First-principles data

compound  space group  observed  functional  volume [Å³/atom]
MoNiP  P-62m  volume 12.24 Å³/atom (diffraction)  r2SCAN  12.1